Simulation summary

| formula | space group | case | functional | result | experimental value |
|---|---|---|---|---|---|
| LiYS2 | R-3m | - | PBEsol | lowest optical-branch frequency at the BZ center (negative for an imaginary mode) 165.2 cm-1; directionally averaged linear coefficient of thermal expansion (CTE) at room temperature 20.54 10⁻⁶/K; CTE perpendicular to c at room temperature 16.08 10⁻⁶/K; linear thermal expansion coefficient parallel to the c axis at room temperature 29.47 10⁻⁶/K; mean Gruneisen parameter ⟨γ⟩ (300 K) 1.623; heat capacity at room temperature under constant pressure 94.40 J/(mol K) | - |
| BNO4 | I-4, tetragonal | - | PET-OMAD-S (machine-learned potential) | lowest optical-branch frequency at the BZ center (negative for an imaginary mode) 294.2 cm-1; directionally averaged linear coefficient of thermal expansion (CTE) at room temperature 6.189 10⁻⁶/K; mean Gruneisen parameter ⟨γ⟩ (300 K) 0.839; heat capacity at room temperature under constant pressure 75.66 J/(mol K); S at 298.15 K 50.184 J/(mol K) | - |
| A15 V3Si | - | - | PBEsol | lowest optical-branch frequency at the BZ center (negative for an imaginary mode) 91.87 cm-1; directionally averaged linear coefficient of thermal expansion (CTE) at room temperature 7.200 10⁻⁶/K; mean Gruneisen parameter ⟨γ⟩ (300 K) 1.484; heat capacity at room temperature under constant pressure 92.96 J/(mol K); S at 298.15 K 97.16 J/(mol K) | linear thermal expansion coefficient 7.5 10⁻⁶/K (single crystal, 295 K), heat capacity 90.8 J/(mol K) (298.15 K), standard entropy 101.46 J/(mol K) (298 K) |
| PtCuAl2 | P2/m | - | PET-OMAD-S (machine-learned potential) | lowest optical-branch frequency at the BZ center (negative for an imaginary mode) 96.67 cm-1; directionally averaged linear coefficient of thermal expansion (CTE) at room temperature 10.43 10⁻⁶/K; mean Gruneisen parameter ⟨γ⟩ (300 K) 1.582; heat capacity at room temperature under constant pressure 93.48 J/(mol K); S at 298.15 K 128.60 J/(mol K) | - |
| ScCu2Al | Fm-3m, cubic | - | PBEsol | lowest optical-branch frequency at the BZ center (negative for an imaginary mode) 116.9 cm-1; directionally averaged linear coefficient of thermal expansion (CTE) at room temperature 13.85 10⁻⁶/K; mean Gruneisen parameter ⟨γ⟩ (300 K) 1.822; heat capacity at room temperature under constant pressure 95.76 J/(mol K); S at 298.15 K 126.80 J/(mol K) | - |
| hcp Re | - | - | PET-OMAD-S (machine-learned potential) | lowest optical-branch frequency at the BZ center (negative for an imaginary mode) 113.8 cm-1; directionally averaged linear coefficient of thermal expansion (CTE) at room temperature 6.848 10⁻⁶/K; CTE perpendicular to c at room temperature 4.380 10⁻⁶/K; linear thermal expansion coefficient parallel to the c axis at room temperature 11.78 10⁻⁶/K; mean Gruneisen parameter ⟨γ⟩ (300 K) 2.474; heat capacity at room temperature under constant pressure 24.47 J/(mol K) | linear thermal expansion coefficient 7 10⁻⁶/K (298 K), linear thermal expansion coefficient 7 10⁻⁶/K (in the basal plane, 293 to 1200 K), linear thermal expansion coefficient 6.25 10⁻⁶/K (along c, 293 to 1200 K), Grüneisen parameter 2.44, heat capacity 25.48 J/(mol K) (hexagonal) |
| L12 YPt3 | - | - | PET-OMAD-S (machine-learned potential) | lowest optical-branch frequency at the BZ center (negative for an imaginary mode) 121.8 cm-1; directionally averaged linear coefficient of thermal expansion (CTE) at room temperature 10.62 10⁻⁶/K; mean Gruneisen parameter ⟨γ⟩ (300 K) 2.369; heat capacity at room temperature under constant pressure 98.52 J/(mol K); S at 298.15 K 155.80 J/(mol K) | - |
| NaInO2 | R-3m, rhombohedral | - | PET-OMAD-S (machine-learned potential) | lowest optical-branch frequency at the BZ center (negative for an imaginary mode) 142.8 cm-1; directionally averaged linear coefficient of thermal expansion (CTE) at room temperature 13.95 10⁻⁶/K; CTE perpendicular to c at room temperature 14.79 10⁻⁶/K; linear thermal expansion coefficient parallel to the c axis at room temperature 12.26 10⁻⁶/K; mean Gruneisen parameter ⟨γ⟩ (300 K) 1.335; heat capacity at room temperature under constant pressure 85.72 J/(mol K) | - |
| ZrTa3C4 | Pmmm, orthorhombic | - | PBEsol | lowest optical-branch frequency at the BZ center (negative for an imaginary mode) 92.63 cm-1; directionally averaged linear coefficient of thermal expansion (CTE) at room temperature 5.471 10⁻⁶/K; mean Gruneisen parameter ⟨γ⟩ (300 K) 1.912; heat capacity at room temperature under constant pressure 149.84 J/(mol K); S at 298.15 K 156.72 J/(mol K) | - |
| antiperovskite Sc3InN | Pm-3m, cubic | - | PBEsol | lowest optical-branch frequency at the BZ center (negative for an imaginary mode) 152.9 cm-1; directionally averaged linear coefficient of thermal expansion (CTE) at room temperature 8.415 10⁻⁶/K; mean Gruneisen parameter ⟨γ⟩ (300 K) 1.368; heat capacity at room temperature under constant pressure 111.50 J/(mol K); S at 298.15 K 127.60 J/(mol K) | - |
| LiPt | P-6m2, hexagonal | - | PET-OMAD-S (machine-learned potential) | lowest optical-branch frequency at the BZ center (negative for an imaginary mode) 223.2 cm-1; directionally averaged linear coefficient of thermal expansion (CTE) at room temperature 8.168 10⁻⁶/K; CTE perpendicular to c at room temperature 7.688 10⁻⁶/K; linear thermal expansion coefficient parallel to the c axis at room temperature 9.127 10⁻⁶/K; mean Gruneisen parameter ⟨γ⟩ (300 K) 1.099; heat capacity at room temperature under constant pressure 43.82 J/(mol K) | - |
| Na2O | Fm-3m, cubic | under 5 GPa | PBEsol | lowest optical-branch frequency at the BZ center (negative for an imaginary mode) 267.2 cm-1; directionally averaged linear coefficient of thermal expansion (CTE) at room temperature 17.78 10⁻⁶/K; mean Gruneisen parameter ⟨γ⟩ (300 K) 1.343; heat capacity at room temperature under constant pressure 66.27 J/(mol K); S at 298.15 K 67.32 J/(mol K) | Na2O (C1 type, Fm-3m) at ambient pressure: heat capacity 68.2 J/(mol K) (298 K); Na2O (Fm-3m) at ambient pressure: standard entropy 75.1 J/(mol K) (298 K) |